Computed values

Crystal	Symmetry	Case	Functional	Remark	Result	observed
BeZnGe2As4	I-42m, No. 121	-	DFT-r2SCAN	-	vibrational free energy at 50 K 40 meV atom⁻¹; vibrational free energy at 100 K 37 meV atom⁻¹; vibrational free energy at 200 K 21 meV atom⁻¹; vibrational free energy at 298 K -4 meV atom⁻¹; vibrational free energy at 600 K -124 meV atom⁻¹; vibrational free energy at 1000 K -342 meV atom⁻¹	-
La2O2(O2)	Immm, No. 71	-	DFT-r2SCAN	-	average Bader charge of La 2.12 e; average Bader charge of O -1.06 e	-
Nb2Se9	P-1	O on Se's site, site 2i at 0.46 0.3 0.64	r2SCAN+rVV10 with HSE06 band edges	-	(+/0) level relative to the valence band maximum 0.24 eV; (+/0) level's depth below the conduction band minimum 1.24 eV; (0/−) level relative to the valence band maximum 0.69 eV; (0/−) level's depth below the conduction band minimum 0.79 eV; (−/2−) level relative to the valence band maximum 1.08 eV; (−/2−) level's depth below the conduction band minimum 0.40 eV	-
La2Ti2O5Se2	C2/m, No. 12	-	HSE06 + SOC	-	intrinsic conductivity normalised by the scattering time τ along the axis of highest σ at 900 K 0.00098 ×10¹⁸ per Ω m s; undoped electrical conductivity normalised by relaxation time τ (second principal axis, 900 K) 0.00090 ×10¹⁸ per Ω m s	-
Sr3Ag2In3	Cmcm, No. 63	-	DFT-r2SCAN	-	average Bader charge of Sr 1.33 e; average Bader charge of Ag -0.90 e; average Bader charge of In -0.73 e	-
MoAl5	P6_322, No. 182	bismuth substitutional on molybdenum (Bi_Mo), sublattice concentration 1/8	mBEEF	doubtful: it includes the strain energy of another functional's geometry	energy of substitution 4.67 eV	-
TaVIr2O8	Immm	-1% biaxial strain in the (001) plane	PET-OMat-S (machine-learned potential)	-	min. optical phonon freq. at Γ (imag. as negative) 111.6 cm^-1	-
Na3Rh2NpS6	C2/m, No. 12	-	DFT-r2SCAN	-	minimum rhodium–sulfur bond distance d_min 2.44 Å; minimum sodium–sulfur bond distance d_min 2.71 Å; minimum neptunium–sulfur bond distance d_min 2.72 Å	-
La2Pd4Sn3Sb	P-4m2	-	DFT-r2SCAN	-	Sb 5p orbital occupancy per atom 3.4; centre of gravity of the occupied Sb 5p states with respect to the Fermi energy -3.69 eV	-
TeS2	C2, No. 5	conduction electrons	HSE06 + SOC	-	Seebeck coefficient at 600 K and a carrier concentration of 1e+18 cm⁻³ -628 μV/K; Seebeck coefficient at 600 K and a carrier concentration of 1e+19 cm⁻³ -430 μV/K; Seebeck coefficient at 600 K and a carrier concentration of 1e+20 cm⁻³ -244 μV/K; Seebeck coefficient at 600 K and a carrier concentration of 1e+21 cm⁻³ -103 μV/K	-
CoCN2	P6_3/mmc, No. 194	-	DFT-HSE06	-	average volume per atom 8.8 Å³ per atom	-
PdSi	P2_13, No. 198	-	DFT-r2SCAN	-	average volume per atom 14.2 Å³ per atom	PdSi (Pnma): volume = 14.51 Å³/atom (diffraction)
Pm-3m SrTiO3(100) on Fm-3m PbSe(100)	-	-	r2SCAN+rVV10 with HSE06 band edges	-	barrier height for holes going from SrTiO3 to PbSe -2.67 eV	-
X2 phase Y2SiO5	-	silicon vacancy (V_Si)	r2SCAN with HSE06 band edges	-	unpaired-electron count n_unp at a net charge of +3 1; unpaired-electron count n_unp at a net charge of +2 0.00; unpaired-electron count n_unp at a net charge of +1 1; unpaired-electron count n_unp at a net charge of 0 2; unpaired-electron count n_unp at a net charge of -1 1; unpaired-electron count n_unp at a net charge of -2 0.00	-
ThFe2Ge2	I4/mmm, No. 139	-	DFT-r2SCAN	-	partial DOS of Th 6d states at EF per eV and Th atom 0.31; partial DOS of Th 5f states at EF per eV and Th atom 0.18; partial DOS of Fe 3d states at EF per eV and Fe atom 0.51; partial DOS of Ge 4s states at EF per eV and Ge atom 0.014; partial DOS of Ge 4p states at EF per eV and Ge atom 0.068	-
In2Te2Se	Cc, No. 9	-	r2SCAN+rVV10	-	∂Eg/∂p -20.4 meV/GPa; theoretical change in band gap per unit volumetric strain 0.48 eV; theoretical hydrostatic deformation potential of the lowest direct gap (dE/d ln V) 0.48 eV; bulk modulus −V(∂P/∂V) 23.5 GPa	-